Computed values

Q: What does HSE06 give for tetragonal Sc2S in P4/nmm ((100)-plane biaxial strain: +1.5%, cell clamped out of plane) (remark: without LO-TO splitting)?
A: The highest Γ-point phonon frequency is 338 1/cm.

Q: What does PBEsol give for trigonal Cd2MgSe3 in P-3m1 (remark: without LO-TO splitting)?
A: The highest Γ-point phonon frequency is 260 1/cm.

Task: estimate the PBEsol result for cubic FeMoV2 in Fm-3m (remark: without LO-TO splitting).
Answer: highest Γ-point phonon frequency 269 1/cm

Q: What does r²SCAN give for monoclinic terbium oxide hydroxide (remark: without LO-TO splitting)?
A: The highest Γ-point phonon frequency is 3808 1/cm.

Task: estimate the r²SCAN result for tetragonal Pd2Nb3 in I4/mmm ((001) in-plane biaxial strain of -3%) (remark: without LO-TO splitting).
Answer: highest Γ-point phonon frequency 233 1/cm

Task: estimate the PBEsol result for trigonal magnesia in P3m1 (remark: without LO-TO splitting).
Answer: highest Γ-point phonon frequency 660 1/cm
Experiment gives MgO (rocksalt, Fm-3m) a highest zone-centre phonon of 396 cm⁻¹ (single crystal, 300 K, infrared spectroscopic ellipsometry).

Q: What does r2SCAN+U give for tetragonal NiPr2O4 in I4/mmm (remark: without LO-TO splitting)?
A: The highest Γ-point phonon frequency is 709 1/cm.

Q: What does LDA give for orthorhombic ordered Si0.5Ge0.5 in Fmmm (under an applied pressure of 3 GPa) (remark: without LO-TO splitting)?
A: The highest Γ-point phonon frequency is 514 1/cm.
When Si0.5Ge0.5 (diamond-type random alloy, Fd-3m) is measured, the highest zone-centre phonon is 490 cm⁻¹ (film, 300 K, Raman scattering).

Task: estimate the PBEsol result for cubic AgGa5S8 in F-43m (remark: without LO-TO splitting).
Answer: highest Γ-point phonon frequency 424 1/cm

Q: What does r²SCAN give for VRh3 in Pm-3m (+2.4% uniaxial strain along [001], other dimensions held) (remark: without LO-TO splitting)?
A: The highest Γ-point phonon frequency is 222 1/cm.

Q: What does r²SCAN give for rhombohedral Au6Nb2Ta in R-3m (under an applied pressure of 6 GPa) (remark: without LO-TO splitting)?
A: The highest Γ-point phonon frequency is 197 1/cm.

Task: estimate the r²SCAN result for hexagonal ScKTe2 in P6_3/mmc (at the lattice parameters of RbScTe2) (remark: without LO-TO splitting).
Answer: highest Γ-point phonon frequency 242 1/cm

Task: estimate the PBEsol result for monoclinic ScYNa2Te4 in P2/m (remark: without LO-TO splitting).
Answer: highest Γ-point phonon frequency 224 1/cm

Task: estimate the HSE06 result for tetragonal AuRu in P4/nmm (at the lattice parameters of NiAu) (remark: doubtful: it relaxed to a cell whose proportions differ from the given one's by over 8%; without LO-TO splitting).
Answer: highest Γ-point phonon frequency 284 1/cm

Task: estimate the r²SCAN result for nine-layer rhombohedral barium ruthenium trioxide (remark: has imaginary modes; without LO-TO splitting).
Answer: highest Γ-point phonon frequency 640 1/cm
In experiments on BaRuO3 (R-3m), the highest zone-centre phonon is 625 cm⁻¹ (9-layer polytype, single crystal, 300 K, Raman scattering).

Q: What does PET-OMat-S (machine-learned potential) give for TlMnF6 in R-3 (remark: without LO-TO splitting)?
A: The highest Γ-point phonon frequency is 486 1/cm.

Q: What does r²SCAN give for K2NiF4-type distrontium stannate in I4/mmm (remark: without LO-TO splitting)?
A: The highest Γ-point phonon frequency is 712 1/cm.

Task: estimate the PBEsol result for rhombohedral RhSrF6 in R-3 (at the lattice parameters of CaRhF6) (remark: without LO-TO splitting).
Answer: highest Γ-point phonon frequency 598 1/cm

Q: What does HSE06 give for orthorhombic PbSi3CGe3 in Pmm2 ((100)-plane biaxial strain: +3.6%, cell clamped out of plane) (remark: without LO-TO splitting)?
A: The highest Γ-point phonon frequency is 693 1/cm.

Q: What does SevenNet-l3i5 (machine-learned potential) give for tetragonal CaSiO2S in P4mm (remark: without LO-TO splitting)?
A: The highest Γ-point phonon frequency is 617 1/cm.

Task: estimate the r2SCANh result for monoclinic Ti3Sr2O8 in C2/m (remark: without LO-TO splitting).
Answer: highest Γ-point phonon frequency 708 1/cm

Task: estimate the r²SCAN result for tetragonal InBa2O3F in P4/nmm ((001) in-plane biaxial strain of +2%) (remark: without LO-TO splitting).
Answer: highest Γ-point phonon frequency 572 1/cm

Q: What does PBEsol give for orthorhombic Zn3Co6Si2Ge in Cmmm ((001) in-plane biaxial strain of -1%) (remark: without LO-TO splitting)?
A: The highest Γ-point phonon frequency is 391 1/cm.

Q: What does r²SCAN give for Ga-1212 (GaCu2YSr2O7) (remark: without LO-TO splitting)?
A: The highest Γ-point phonon frequency is 676 1/cm.